DFT results

r2SCAN+rVV10 predicts that P6_3/mmc Dy(0001)/Pnma GdScO3(110) has a shortest distance across the interface of 2.16 Å and a dipole potential step across the interface of 0.49 eV.

DFT-r2SCAN predicts that Ag3HfF9 in Cc has an average QTAIM atomic volume of Ag of 16.9 Å³, an average QTAIM atomic volume of Hf of 9.8 Å³ and an average QTAIM atomic volume of F of 13.1 Å³.

DFT-r2SCAN predicts that NbRhSi in F-43m, #216 has a volume of 17 Å3/atom. As measured, NbRhSi (Pnma) has a volume of 14.48 Å³/atom (diffraction).

DFT-r2SCAN predicts that K5TcO4Cl2 in Amm2, #38 has a 3p orbital population per Cl atom (occupied states) of 5.8 and a chlorine 3p band centre (filled states only, valence band top at zero) of -4.05 eV.

r2SCAN+rVV10 predicts that C14H12N2O4 in P-1 has a conduction-band density-of-states effective mass of 3.0 m0, an effective density of states for electrons at T = 300 K of 1.3e+20 cm^-3, a spacing of the two lowest CBs of 0.18 eV, a hole effective mass of 29 m0, an effective hole mass for density of states calculations of 17 m0 and an effective density of states for holes at T = 300 K of 1.8e+21 cm^-3.

r2SCAN shifted to the HSE06 gap predicts that AgCO2N6 in P2/c, #13 has a refractive index in the long-wavelength limit of 1.88, an electronic part of the relative permittivity (ε_el) of 3.53, a n at 589 nm of 1.94, a birefringence in the long-wavelength limit of 0.252, a birefringence (λ = 589 nm) of 0.269 and an Abbe number (ν_d) of 21.

DFT-r2SCAN predicts that indium metaphosphate in Cc, #9 has a refractive index n for polarisation along θ = 20° from z, φ = 0° from x of 1.586, a refractive index n_b (E ∥ b) of 1.599 and a refractive index n for polarisation along θ = 70° from z, φ = 180° from x of 1.607.

GFN1-xTB (tight binding) predicts that titanium(IV) sulfide in P6_3/mmc, #194 (remark: doubtful: it relaxed to a cell whose proportions differ from the given one's by over 8%) has a volume of 17 Å3/atom. Experiment gives TiS2 (C2/m) a volume of 39.12 Å³/atom (diffraction).

DFT-HSE06 predicts that La2NAs in P4/mmm, #123 (remark: doubtful: the gap is so narrow that the bands may be crossed or inverted) has a theoretical electronic band gap of 0.1 eV.

DFT-r2SCAN gives Sr2WN3 in P-1 (at 600 K) a lattice thermal conductivity along the a axis of 1.5 W/mK, a LTC along the b-axis of 1.8 W/mK and a lattice thermal conductivity along the c axis of 1.9 W/mK.

HSE06+D3(BJ) gives V2NbMoS8 in Imm2, #44 a maximum local spin moment of 1.163 μ_B.

LAK predicts that SbGa2NAs2 in Imm2, #44 has a DOS within ~0.2 eV of E_F of 0.282 states/eV per atom.